{"formula": "CsPb2Br5 (I4/mcm, Z = 4, powder XRD)", "source": "experimental", "unit cell volume [Å³]": 1092}
{"formula": "MnSn2 (I4/mcm, 12 atoms per cell, diffraction)", "source": "experimental", "unit cell volume [Å³]": 241.5}
{"formula": "BiIn (PH4I type (B10), P4/nmm, Z = 2)", "source": "experimental", "unit cell volume [Å³]": 119.2}
{"formula": "EuInAu (Pnma, 12 atoms per cell, diffraction)", "source": "experimental", "unit cell volume [Å³]": 300.4}
{"formula": "HgBr2 (Cmc21, 12 atoms per cell, diffraction)", "source": "experimental", "unit cell volume [Å³]": 392.7}
{"formula": "DyPS4 (I41/acd, Z = 16, diffraction)", "source": "experimental", "unit cell volume [Å³]": 2201}
{"formula": "CsPbI3 (cubic perovskite, Pm-3m, 5 atoms per cell)", "source": "experimental", "unit cell volume [Å³]": 248.8}
{"formula": "Cu3Mg2Si (MgZn2 type (C14), P63/mmc, Z = 2)", "source": "experimental", "unit cell volume [Å³]": 170.4}